Compound & Space group & System & observed & Theory & Remark & Result \\
\hline
TmCrCl6 & C2 & - & - & hybrid DFT (HSE06) & 4f levels left out & calculated direct band gap 4.16 eV \\
Zr$_{2}$MoPt & Fm$\bar{3}$m, No. 225 & - & - & hybrid DFT (HSE06) & - & lowest zone-center optical phonon frequency (negative if imaginary) 149.2 1/cm \\
C9H8AgN5O3S2 & P2_1 & - & - & r²SCAN+rVV10 & - & modulus of rigidity 5.5 GPa; elastic modulus 14.9 GPa; Poisson's ratio σ 0.35; D$_{calc}$ 2.25 g/cm3; bulk modulus B 15.9 GPa; universal anisotropic index 0.94 \\
ScHfGe$_{2}$ & Amm2, No. 38 & - & - & DFT (r2SCAN) & - & E$_{form}$ -0.79 eV/atom \\
Pb$_{3}$MgSnSe$_{5}$ & R$\bar{3}$m, No. 166 & R$\bar{3}$m site ordering, fraction of unlike pairs = 33% & - & DFT (r2SCAN) & - & D$_{calc}$ 7.056 g/cm3; average nearest-neighbor distance 2.981 Å; a-axis lattice constant 4.243 Å; cell parameter along the c axis 105.0 Å \\
Pt4GaSi3 & Pm & - & - & DFT (r2SCAN) & - & modulus of rigidity 77.8 GPa; elastic modulus 205 GPa; Poisson's ratio σ 0.32; D$_{calc}$ 12.7 g/cm3; bulk modulus B 184 GPa; universal anisotropic index 0.39 \\
gadolinium orthoferrite & Pnma, No. 62 & - & formation enthalpy -1360 kJ/mol (298.15 K, solid-state electrochemical cells and DSC) & DFT (r2SCAN) & - & E$_{form}$ -2.76 eV/atom \\
Sr$_{4}$Hf$_{3}$O$_{10}$ (101) surface & I4/mmm, No. 139 & - & - & DFT (r2SCAN) & - & γ$_{surf}$ 1.15 J m⁻² \\
coesite (silicon dioxide) & C2/c, No. 15 & - & cohesive energy 1853.9 kJ/mol (coesite, 298 K, enthalpy of atomisation from thermochemical data), density 2270 kg/m³ (α tridymite) & DFT (r2SCAN) & - & distance to the convex hull 14 meV atom⁻¹; atomization energy per atom 6.46 eV/atom; D$_{calc}$ 2.90 g/cm3 \\
crystalline Ir–amorphous ZrO$_{2}$ interface & - & - & - & DFT (r2SCAN) & a learned potential made the glass; this method failed its lab check & effective workfunction Φ$_{eff}$ 5.012 eV \\
KLi5H4At2 & C222 & - & - & DFT (r2SCAN) & without LO-TO splitting & highest Γ-point phonon frequency 904 1/cm \\
bismuth metasilicate & C2/c, No. 15 & holes & - & r²SCAN+SOC & The holes are so heavy that they may hop rather than move in bands, which the calculation assumes & absolute Seebeck coefficient S(T = 900 K) at doping level N = 1e+18 cm⁻³ 825 uV/K; absolute Seebeck coefficient S(T = 900 K) at doping level N = 1e+19 cm⁻³ 627 uV/K; absolute Seebeck coefficient S(T = 900 K) at doping level N = 1e+20 cm⁻³ 429 uV/K; absolute Seebeck coefficient S(T = 900 K) at doping level N = 1e+21 cm⁻³ 230 uV/K \\
WMo$_{3}$Se$_{8}$ & P$\bar{6}$m2, No. 187 & at T = 600 K & - & r²SCAN+rVV10 & - & κ$_{L}$,a 24 W/(m·K); lattice thermal conductivity along the b axis 24 W/(m·K); c-axis phonon thermal conductivity k$_{ph}$ 0.77 W/(m·K) \\
yttrium hexaboride & Pm$\bar{3}$m, No. 221 & - & bulk modulus 165.9 GPa (cubic CaB6-type, 300 K, synchrotron X-ray diffraction in diamond anvil cell) & rev-vdW-DF2 & - & bulk modulus B$_{0}$ 172 GPa \\
BeFeF$_{4}$ (112) surface & Cmcm, No. 63 & - & - & r²SCAN+rVV10 & - & surface ionization potential 4.58 eV \\
Ac$_{2}$YTl$_{3}$Te$_{6}$ & C2/m, No. 12 & under biaxial strain of -1% in the (010) plane & - & hybrid DFT (HSE06) & - & calculated direct band gap 2.089 eV; E$_{strain}$ 1.360 meV atom⁻¹; avg. in-plane stress (+ = tension) -0.572 GPa \\
BaDyFe$_{2}$O$_{5}$ & Pmma, No. 51 & - & - & hybrid DFT (HSE06) & 4f levels left out & calculated direct band gap 1.99 eV \\
Fe$_{5}$Sn$_{2}$Si & Cmmm, No. 65 & - & - & DFT (PBEsol) & not the ground state & total magnetic moment per atom 0.20 μB per atom \\
SrScAsH2 & Cmcm & at 300 K & - & DFT (r2SCAN) & - & phonon thermal conductivity (κ$_{ph}$) 11 W/(m·K); κ$_{L}$ (isotopically pure) 11 W/(m·K); κ$_{L}$ at 100 nm grain size 7.3 W/(m·K); phonon thermal diffusivity 6.6 mm²/s; ρc_v 1.64 MJ/(m³ K); specific-heat-weighted anharmonic phonon linewidth in percent of frequency 1.1 \\
AuAsCO & P2$_{1}$/m, No. 11 & - & - & r²SCAN+D3(BJ) & - & bulk modulus B$_{0}$ 13 GPa \\
B2 RhAl & Pm-3m & - & - & DFT (r2SCAN) & - & Raman efficiency (strongest line) 0 ×10⁻⁹ per cm per sr; differential Raman cross section per unit volume summed over all lines 0 ×10⁻⁹ per cm per sr \\
TlGdTe2 & R-3m & (10-17) surface, ending in half a plane of Tl over Te & - & r²SCAN+rVV10 & - & shift of the outer Tl atoms toward the vacuum, relative to the slab midplane -0.23 Å \\
SrMg$_{3}$Sn$_{2}$ & C2/m, No. 12 & - & - & DFT (r2SCAN) & metallic, and in good metals electrons carry most of the heat & K/G 1.80; longitudinal wave velocity 4.13 km s⁻¹; transverse speed of sound 2.33 km s⁻¹; average sound velocity 2.60 km s⁻¹; Debye temperature T$_{D}$ 256 K; minimum lattice contribution to the thermal conductivity 0.54 W/(m·K) \\
Ga$_{2}$AlN$_{2}$As (100) surface & Imm2, No. 44 & thickness t = 5.1 Å & - & hybrid DFT (HSE06) & doubtful: it includes the strain energy of another functional's geometry & γ$_{surf}$ 1.15 J m⁻² \\
SrZnAs$_{0.5}$Sb$_{0.5}$F & P4/nmm, No. 129 & random substitutional alloy & - & DFT (r2SCAN) & - & E$_{form}$ -2.04 eV/atom \\
Fm-3m SrF2(110) on P63/mmc MoS2(0001), fit 2 & - & - & - & r²SCAN+rVV10 & - & separation work 0.303 J m⁻²; shortest interatomic distance across the interface 3.13 Å; interfacial dipole energy -0.294 eV \\
Hf$_{3}$ZrSb$_{2}$P$_{2}$ & P3m1, No. 156 & - & - & DFT (r2SCAN) & - & reflectance dip wavelength 440 nm; reflectance at the dip 42 % \\
Zr3Ti3Sn2Si & P-62m & - & - & PBEsol+DMFT & - & largest screened d-shell local moment in the paramagnetic phase 0.142 Bohr magnetons; maximum equal-time d-shell moment 1.641 Bohr magnetons; ratio of the quasiparticle effective mass to the band mass 1.119 \\
ZnTeO$_{4}$ & Pnc2, No. 30 & - & - & DFT (r2SCAN) & - & zz component of the Zn electric-field-gradient tensor in its principal axis system -3.55 ×10²¹ V/m²; asymmetry parameter of the electric field gradient at Zn 0.26; magnitude of the Zn quadrupole coupling constant 10.5 MHz; highest ν$_{NQR}$(Zn) 3.10 MHz; zz component of the Te electric-field-gradient tensor in its principal axis system -25.8 ×10²¹ V/m²; asymmetry parameter of the electric field gradient at Te 0.07 \\
wurtzite boron nitride & - & germanium substitutional on boron (Ge$_{\mathrm{B}}$), in the growth limit that most favours this defect & - & r²SCAN with HSE06 band edges & - & formation energy (charge -1, Fermi level at VBM) 13.88 eV \\
AuAsO$_{4}$ & C2/c, No. 15 & molybdenum substitutional on arsenic (Mo$_{\mathrm{As}}$), equilibrated with the crystal's decomposition phases & - & r²SCAN with HSE06 band edges & - & formation energy (charge +1, Fermi level at VBM) -0.71 eV; formation energy (charge 0, Fermi level at VBM) 1.38 eV; formation energy (charge -1, Fermi level at VBM) 4.45 eV \\
Zr3Ni2Rh2As4 & Pm & - & - & DFT (r2SCAN) & - & mean atoms-in-molecules (AIM) charge on Zr 1.65 e; mean atoms-in-molecules (AIM) charge on Ni -0.22 e; mean atoms-in-molecules (AIM) charge on Rh -0.63 e; mean atoms-in-molecules (AIM) charge on As -0.81 e \\